Crystal & Symmetry & observed & Functional & Bulk modulus [GPa] \\
\hline
tetragonal InTe & I4/mcm & bulk modulus = 28.7 GPa (high-pressure diffraction) & r2SCAN+rVV10 & 25 \\